At the DFT-r2SCAN level, BaN6 [C2/m] shows an ε∞ (r2SCAN) of 2.66. According to PET-OMAD-S (machine-learned potential), AlTi [P-3m1] has a volume of 16 Å³ per atom. According to DFT-r2SCAN, Fe2VSi [Fm-3m] has a magnetic moment per atom of 0.0 Bohr magnetons per atom. At the r2SCAN+rVV10 level, SiSeS [I4_122] shows an E_form of -0.6 eV atom⁻¹. At the DFT-PBE level, ScHfB4 [Pmmm] shows a DOS near EF (about ±0.4 eV) of 0.200 states/eV per atom and an alloy formation enthalpy from the P6/mmm parent compounds HfB2 and ScB2 of -17.94 meV atom⁻¹. According to DFT-r2SCAN, Si4ON4 [Pmm2] has a theoretical density of 2.75 g/cm3, an E_compound − E_competing phases of 98 meV atom⁻¹ and an atomization energy per atom of 5.94 eV atom⁻¹. According to the Bethe-Salpeter equation (on r2SCAN's bands), monoclinic KClO3 has a Bethe-Salpeter binding energy Eb of the first singlet exciton of 3.102 eV, an E(first bright exciton) − E(S1) of 466 meV, a total oscillator strength density of the lowest-lying bright exciton of 0.76 per nm³, an oscillator strength of the first bright exciton along its strongest polarization direction of 2.3 per nm³ and an exciton singlet–triplet splitting of 1061.4 meV. At the r2SCAN linear response, Monte Carlo level, Rb2NiPdF6 [P4/mmm] shows a T_N (linear response) of 506 K. According to DFT-HSE06, BiLaNa2S4 [C2] has a calculated Eg^dir of 1.97 eV. At the DFT-r2SCAN level, orthorhombic InS [Pnnm] shows a volume of 25 Å³ per atom. Measurements on InS (Pnnm) find a volume of 23.29 Å³/atom (diffraction). At the r2SCAN+rVV10 level, AuRbP [C2/m] shows a wavenumber of the lowest optical phonon at the Γ point of 58 cm-1 and a highest zone-centre phonon wavenumber with the longitudinal-optical (LO) correction of 385 cm-1. At the r2SCAN+U level, RbMnO(TeO3) [C2/m] shows a theoretical density of 4.59 g/cm3. At the DFT (LDA) level, K2HCl [P4/mmm] shows a calculated VBM–CBM gap of 3.5 eV. At the r2SCAN+rVV10 level, Zn2SeTe [P-4m2] (+3% strain applied along the [001] axis) shows a conduction-band effective mass of 0.12 m₀. At the r2SCAN+rVV10 level, In2LiS3I [Cm] shows a theoretical density of 4.07 g/cm3, an E_compound − E_competing phases of 47 meV atom⁻¹ and an atomization energy per atom of 3.42 eV atom⁻¹. At the r2SCAN+rVV10 level, TlOBr [Pmmn] shows a theoretical density of 7.27 g/cm3, an E_compound − E_competing phases of -5 meV atom⁻¹ and an atomization energy per atom of 2.96 eV atom⁻¹.